Calculated properties

Task: estimate the r2SCAN+rVV10 result for Ca₂Pt₂Bi₃ (space group C2/m).
Answer: energy above hull 141 meV/atom, cohesive energy 4.08 eV/atom, states at Fermi level 0.48 per eV per atom, unenhanced Sommerfeld coefficient 7.98 mJ/(mol K²), density 10.27 g/cm³ and formation energy with spin-orbit coupling -0.540 eV/atom

Q: What does r2SCAN+rVV10 give for MnTeBr (space group Pmmn)?
A: The energy above hull is 105 meV/atom, the cohesive energy is 3.19 eV/atom, the states at Fermi level is 0.44 per eV per atom, the unenhanced Sommerfeld coefficient is 3.09 mJ/(mol K²), the density is 5.43 g/cm³ and the formation energy with spin-orbit coupling is -0.707 eV/atom.

Q: What does DFT-r2SCAN give for LaPdCuIn (space group R3m)?
A: The energy above hull is 112 meV/atom, the cohesive energy is 4.13 eV/atom, the states at Fermi level is 0.79 per eV per atom, the unenhanced Sommerfeld coefficient is 7.44 mJ/(mol K²) and the density is 8.04 g/cm³.

Task: estimate the PET-MAD, harmonic, on a structure that the potential relaxed and DFT didn't result for NiPtS2 (space group P41).
Answer: ratio of the lowest phonon gap's upper edge to its lower (1 if there is no gap) by a learned potential 1.3, zero-point energy by a learned potential 48.4 meV per atom and vibrational entropy at 298 K by a learned potential 100.0 J/(mol K)

Task: estimate the DFT-r2SCAN result for LaCu₂O₄ (space group C2/c).
Answer: vibrational entropy (50 K) 8.4 J/(mol K), vibrational entropy (100 K) 35.0 J/(mol K), vibrational entropy (200 K) 93.8 J/(mol K), vibrational entropy (298 K) 144.2 J/(mol K), vibrational entropy (600 K) 252.0 J/(mol K) and vibrational entropy (1000 K) 337.4 J/(mol K)

Q: What does PBEsol+DMFT give for Ti2NiGa (space group P4/mmm) (on the lattice of Sc2NiGa)?
A: The electronic heat capacity coefficient γ is 25.676 mJ/(mol K²).

Q: What does DFT-r2SCAN give for Mn₃Pd₄Pt (space group Cmmm)?
A: The energy above hull is 27 meV/atom, the cohesive energy is 4.48 eV/atom, the states at Fermi level is 0.39 per eV per atom, the unenhanced Sommerfeld coefficient is 7.28 mJ/(mol K²), the density is 10.97 g/cm³ and the formation energy with spin-orbit coupling is -0.496 eV/atom.

Task: estimate the DFT-r2SCAN result for AgZnCr₄S₈ (space group F4̄3m).
Answer: energy above hull 12 meV/atom, cohesive energy 3.92 eV/atom, states at Fermi level 0.47 per eV per atom, unenhanced Sommerfeld coefficient 15.5 mJ/(mol K²) and density 4.14 g/cm³

Q: What does PBEsol+DMFT give for VW₂N₃ (space group R32)?
A: The electronic heat capacity coefficient γ is 9.252 mJ/(mol K²).

Task: estimate the PBEsol+DMFT result for Co5SnAs2 (space group Immm).
Answer: electronic heat capacity coefficient γ 31.024 mJ/(mol K²)

Task: estimate the DFT-r2SCAN result for Nd₄MnOSe₆ (space group P6₃mc).
Answer: vibrational entropy (50 K) 70 J/(mol K), vibrational entropy (100 K) 186 J/(mol K), vibrational entropy (200 K) 355 J/(mol K), vibrational entropy (298 K) 467 J/(mol K), vibrational entropy (600 K) 670 J/(mol K) and vibrational entropy (1000 K) 822 J/(mol K)

Task: estimate the PBEsol+DMFT result for a (100)-oriented slab of Ir₂CoNi (about 7 Å thick).
Answer: electronic heat capacity coefficient γ 34.784 mJ/(mol K²)

Task: estimate the r2SCAN, harmonic, at constant volume result for Mo₂TcB₂ (space group P4/mbm).
Answer: harmonic heat capacity at 298 K by r2SCAN 99.5 J/(mol K)

Task: estimate the DFT-r2SCAN result for Ti₄Ta₂NbMo₂ (space group P1̄).
Answer: energy above hull 44 meV/atom, cohesive energy 5.86 eV/atom, states at Fermi level 1.15 per eV per atom, unenhanced Sommerfeld coefficient 24.30 mJ/(mol K²), density 9.14 g/cm³ and formation energy with spin-orbit coupling -0.048 eV/atom

Task: estimate the DFT-r2SCAN result for ScNi₄Cu₈ (space group I4/mmm).
Answer: energy above hull 68 meV/atom, cohesive energy 4.20 eV/atom, states at Fermi level 0.48 per eV per atom, unenhanced Sommerfeld coefficient 14.7 mJ/(mol K²) and density 8.32 g/cm³

Task: estimate the DFT-r2SCAN result for CaPd₃Pt₂ (space group P6/mmm).
Answer: energy above hull 100 meV/atom, cohesive energy 4.72 eV/atom, states at Fermi level 0.78 per eV per atom, unenhanced Sommerfeld coefficient 10.98 mJ/(mol K²), density 11.53 g/cm³ and formation energy with spin-orbit coupling -0.411 eV/atom

Task: estimate the r2SCAN+rVV10 result for cotunnite-type barium bromide chloride (BaBrCl).
Answer: isochoric heat capacity (50 K) 38.7 J/(mol K), isochoric heat capacity (100 K) 61.5 J/(mol K), isochoric heat capacity (200 K) 71.1 J/(mol K), isochoric heat capacity (298 K) 73.2 J/(mol K), isochoric heat capacity (600 K) 74.4 J/(mol K) and isochoric heat capacity (1000 K) 74.7 J/(mol K)

Task: estimate the r2SCAN+rVV10 result for K₃Fe₂Se₄ (space group Pnma).
Answer: isochoric heat capacity (50 K) 91.8 J/(mol K), isochoric heat capacity (100 K) 162.9 J/(mol K), isochoric heat capacity (200 K) 204.3 J/(mol K), isochoric heat capacity (298 K) 215.1 J/(mol K), isochoric heat capacity (600 K) 222.3 J/(mol K) and isochoric heat capacity (1000 K) 223.2 J/(mol K)

Task: estimate the DFT-r2SCAN result for Zr₄Cu₂C (space group Fd3̄m).
Answer: energy above hull 29 meV/atom, cohesive energy 5.84 eV/atom, states at Fermi level 0.65 per eV per atom, unenhanced Sommerfeld coefficient 10.71 mJ/(mol K²) and density 7.04 g/cm³

Q: What does DFT-r2SCAN give for Ba₂Mg₆ZnIn (space group R3̄m)?
A: The energy above hull is 75 meV/atom, the cohesive energy is 1.96 eV/atom, the states at Fermi level is 0.46 per eV per atom, the unenhanced Sommerfeld coefficient is 10.8 mJ/(mol K²) and the density is 3.33 g/cm³.

Q: What does r2SCAN+rVV10 give for Ca₂As (space group I4/mmm)?
A: The isochoric heat capacity (50 K) is 25.2 J/(mol K), the isochoric heat capacity (100 K) is 52.2 J/(mol K), the isochoric heat capacity (200 K) is 67.8 J/(mol K), the isochoric heat capacity (298 K) is 71.4 J/(mol K), the isochoric heat capacity (600 K) is 74.1 J/(mol K) and the isochoric heat capacity (1000 K) is 74.4 J/(mol K).

Task: estimate the DFT-r2SCAN result for CuMg₁₄AlO₁₆ (space group Pmmm).
Answer: isochoric heat capacity (50 K) 29 J/(mol K), isochoric heat capacity (100 K) 150 J/(mol K), isochoric heat capacity (200 K) 438 J/(mol K), isochoric heat capacity (298 K) 592 J/(mol K), isochoric heat capacity (600 K) 736 J/(mol K) and isochoric heat capacity (1000 K) 774 J/(mol K)

Task: estimate the PET-MAD, harmonic, on a structure that the potential relaxed and DFT didn't result for ZrSi₃ (space group Pmma).
Answer: ratio of the lowest phonon gap's upper edge to its lower (1 if there is no gap) by a learned potential 1, zero-point energy by a learned potential 50.3 meV per atom and vibrational entropy at 298 K by a learned potential 90.4 J/(mol K)

Task: estimate the DFT-r2SCAN result for hexagonal iron germanide (FeGe).
Answer: vibrational entropy (50 K) 4.2 J/(mol K), vibrational entropy (100 K) 17.4 J/(mol K), vibrational entropy (200 K) 42.4 J/(mol K), vibrational entropy (298 K) 60.2 J/(mol K), vibrational entropy (600 K) 93.6 J/(mol K) and vibrational entropy (1000 K) 118.8 J/(mol K)
In experiments on FeGe (cubic B20, P213), the standard entropy is 65.7 J/(mol K) (single crystal, 298 K, integration of measured specific heat).